crystal; symmetry; system; method; result; lab value
KCu6Se5; No. 115; -; r²SCAN; ρ(300 K) for 8 nm × 8 nm wire from r2SCAN 61.7 micro-ohm cm; -
cassiterite (SnO2); -; biaxially strained by +1.5% in the (001) plane; PET-MAD-S 1.6 (machine-learned potential); "lattice thermal conductivity at 300 K, averaged over x, y and z 40.75 W/m·K; lattice thermal conductivity perpendicular to the c axis at 300 K 32.55 W/m·K; phonon thermal conductivity along the c-axis at 300 K 57.16 W/m·K; average κ_L at 300 K (isotopically pure) 43.21 W/m·K"; "unstrained SnO2 (P42/mnm): thermal conductivity 30.3 W/(m K) (ceramic, 311 K, 98% SnO2, bulk density 6.62 g/cm3), thermal conductivity 98 W/(m K) (along c, 300 K); unstrained SnO2 (rutile, P42/mnm): thermal conductivity 55 W/(m K) (in the basal plane)"
Li2Mn2OS2; No. 139; -; r²SCAN; "max. atomic moment 3.91 μ_B; magnetisation μ_0M 0.00 T; E(lowest non-FM order) − E(FM) -180 meV per magnetic atom"; -
NaRe2ON3; No. 6; -; r²SCAN; net magnetization 0.00 μB/atom; -
B1 RbF; -; -; PBE0; calculated band gap E_g 8.30 eV; band gap 10.0 eV (cubic NaCl)
Ti2ZnC MAX phase; -; -; r²SCAN; bulk modulus B 133 GPa; -
ordered Ge0.5Si0.5C; No. 160; biaxially strained by +1.6% in the (0001) plane; GGA-PBE; calculated band gap E_g 0.55 eV; -
TaNbC2; P4/mmm; -; r²SCAN; "average DOS within approximately ±0.2 eV of the Fermi level 0.324 states/eV per atom; ⟨v_F⟩ 8.951 10⁵ m/s"; -
Ta2FeSi2; Immm; double counting: fixed, kelvin: 600; PBEsol+DMFT at 600 K with a fixed double counting; "relative DMFT spectral weight of the magnetic ions at the poorer gap edge (taken as 0 for no gap or a gap set by a wide band) 0.0 %; average long-lived magnetic moment of the Fe atoms from DMFT 0.5 μ_B"; -
Ra2MnSiO6; No. 164; -; r2SCAN+U; mean atomic volume 14.2 Å3/atom; -
NaMgCl3; No. 161; -; r2SCAN+rVV10; mean atomic volume 21.9 Å3/atom; -
IrSn; No. 189; -; r²SCAN; formation energy from the elements -0.24 eV atom⁻¹; -